r²SCAN gives Ba₃Mg₇Ag₄ (space group C2/m) a cell volume per atom of 27.5 Å³ per atom. Experiment gives Ba2Fe6O11 (Pnnm) a volume of 13.97 Å³/atom (diffraction). HSE predicts that Ba₂Fe₆O₁₁ (space group C2) has a cell volume per atom of 15.5 Å³ per atom. TM predicts that LaTiN₂ (space group P4/mmm) has a cell volume per atom of 14.4 Å³ per atom. rev-vdW-DF2 gives 1T-zirconium disulphide a cell volume per atom of 22.5 Å³ per atom. GGA-PBEsol predicts that GaB4As5 (space group Imm2) has a cell volume per atom of 15.2 Å³ per atom. HISS predicts that Mo₇Ru (space group Im3̄m) has a cell volume per atom of 15.1 Å³ per atom. When unstrained MoPt2 (Immm) is measured, the volume is 15.06 Å³/atom (diffraction). MEAM (force field) gives MoPt₂ (space group Immm) ((010) in-plane biaxial strain of +2%) a cell volume per atom of 15.1 Å³ per atom. MS-B86bl predicts that Ti₅NbAl₂C₄ (space group P3m1) has a cell volume per atom of 12.9 Å³ per atom. r²SCAN gives CaLa2Mg (space group P4mm) a cell volume per atom of 35.6 Å³ per atom. r²SCAN gives Hf3Mo3As2P (space group P-62m) a cell volume per atom of 16.3 Å³ per atom. r2SCAN+U gives LiNiGeO4 (space group Imma) a cell volume per atom of 9.6 Å³ per atom. GGA-PBEsol gives Sc₃NbMn₄ (space group Pmmm) a cell volume per atom of 15.2 Å³ per atom.